Calculated properties

Within PET-OMat-S (machine-learned potential), B2 MgLa (-1% uniaxial strain along [001]) is found to have a volume of 31.2 Å³/atom. Measurements on unstrained MgLa (Pm-3m) find a volume of 31.29 Å³/atom (diffraction).

Cu3BiS3 (space group P212121) (-3.6% biaxial strain in the (100) plane) was studied in PET-OMAD-S+D3(BJ) (machine-learned potential), where its energy relative to the unstrained cell equals 13.20 meV/atom and its mean in-plane stress, positive in tension equals -3.312 GPa.

An atomically thin sheet of InTe (two layers, turned 180°, Te over a hollow) was studied in PBE+D3(BJ), where its binding energy of the two layers equals 0.313 J/m².

MoH₂ (space group #186) was studied in GGA-PBE, where its density equals 7.77 g/cm³, its energy above competing phases equals 59 meV/atom, its cohesive energy equals 3.56 eV/atom and its states at Fermi level equals 0.29 per eV per atom.

K₇CuF₉ (space group #12) was studied in r²SCAN, where its density equals 2.76 g/cm³ and its cohesive energy equals 3.79 eV/atom.

AlIrS (space group #198) was studied in r²SCAN, where its states at Fermi level equals 0.531 per eV per atom.

PbSn₂Br₆ (space group #148) was studied in r2SCAN+rVV10, where its density equals 4.80 g/cm³, its energy above competing phases equals 44 meV/atom and its cohesive energy equals 2.97 eV/atom.

Within r²SCAN, AlW₃N₆ (space group #12) is found to have a bulk modulus of 324 GPa.

MgSb₂ (space group #140) was studied in r²SCAN, where its volume equals 25.5 Å³/atom.

Within r²SCAN, V₃IrBe₄ (space group #229) is found to have a density of 7.28 g/cm³, a cohesive energy of 4.63 eV/atom and a states at Fermi level of 0.688 per eV per atom.

B1 SrSe was studied in GGA-PBE (remark: without LO-TO splitting), where its highest zone-center phonon equals 127 cm-1. As measured, it has a zone-centre TO phonon of 141 cm⁻¹.

BaSi₂ (space group #166) was studied in r2SCAN+rVV10, from the Fermi surface, where its mean plasma frequency equals 2.85 eV.

Within r²SCAN, Na₂CuMnF₆ (space group #14) is found to have a volume of 12.1 Å³/atom.

ZnAu₂I₄ (space group #88) was studied in r2SCAN+rVV10, where its density equals 6.41 g/cm³, its energy above competing phases equals 32 meV/atom and its cohesive energy equals 2.44 eV/atom.

Within MACE-MPA-0 (machine-learned potential), PbRuO₄ (space group #113) (-2% biaxial strain in the (100) plane) is found to have an energy relative to the unstrained cell of 5.380 meV/atom and a mean in-plane stress, positive in tension of -3.333 GPa.

Within r2SCAN+rVV10, TlPtAuS₂ (space group #62) is found to have a volume of 22.8 Å³/atom.

Within SevenNet-0 (machine-learned potential), TiMo₂Si₂C₅ (space group #160) (+1.5% uniaxial strain along [1-100]) is found to have an energy relative to the unstrained cell of 1.242 meV/atom and a uniaxial stress, positive in tension of 2.225 GPa.

Within r²SCAN, SrCrP (space group #129) is found to have a largest atomic moment of 3.52 μB, a magnetisation of 0.00 T, a size of the spin polarisation at Fermi level of 0.0 % and a lead of parallel spins over the best other order of -521 meV per magnetic atom.

Within Boltzmann equation in PBEsol, NaNbSeS (space group #156) (temperature: 300) is found to have a mean lattice thermal conductivity at 300 K by the Boltzmann equation in PBEsol of 8.41 W/(m K).

Li₂EuAu₂ (space group #164) was studied in GGA-PBE, where its magnetic moment equals 0.00 μB/atom.

Within r2SCAN+D4, PtS₂Cl₆ (space group #2) is found to have a formation energy of -0.44 eV/atom.

FeV(BO₃)₂ (space group #148) (transition: Curie) was studied in r2SCAN+U fit to orders, Monte Carlo, where its Curie temperature by the fit to orders equals 180 K.

antiperovskite Sr₃NBi was studied in GGA-PBEsol, where its shear modulus (Hill average) equals 39.88 GPa, its Young's modulus (Hill average) equals 93.62 GPa, its elastic constant C11 equals 104.1 GPa, its elastic constant C12 equals 19.67 GPa, its elastic constant C44 equals 38.40 GPa and its highest zone-centre vibration of the computed cell equals 378.2 cm⁻¹.

YNbO₄ (space group #13) was studied in MACE-MPA-0 (machine-learned potential), where its shear modulus (Hill average) equals 59.61 GPa, its Young's modulus (Hill average) equals 156.9 GPa, its highest zone-centre vibration of the computed cell equals 756.2 cm⁻¹, its Poisson's ratio (Hill average) equals 0.317, its longitudinal speed of sound in a polycrystal equals 6.446 km/s and its transverse speed of sound in a polycrystal equals 3.340 km/s.

Cs₂LiBiBr₆ (space group #164) was studied in r2SCAN+rVV10, where its volume equals 34.2 Å³/atom.

Within r²SCAN, CaAu₂O₄ (space group #88) is found to have a bulk modulus of 114 GPa.

Ba₅GaBi₂ (space group #140) was studied in r²SCAN, where its volume equals 43.1 Å³/atom.

Within r2SCAN+rVV10, Y3AlC (space group Pm-3m) is found to have a density of 4.38 g/cm³, an energy above competing phases of -92 meV/atom, a cohesive energy of 5.44 eV/atom and a states at Fermi level of 0.09 per eV per atom.

Within r2SCAN+rVV10, Cs₂CdH₄ (space group #119) is found to have a volume of 24.4 Å³/atom.

MoAl₂ (space group #191) was studied in GGA-PBEsol, where its formation energy equals -0.13 eV/atom.

LiSrBi₂I (space group #129) was studied in r2SCAN+rVV10, from the optical spectrum, where its plasma energy of the free electrons equals 6.08 eV.

Within r²SCAN, SrYSi₄N₇ (space group #186) is found to have a density of 4.18 g/cm³, an energy above competing phases of -3 meV/atom and a cohesive energy of 5.94 eV/atom.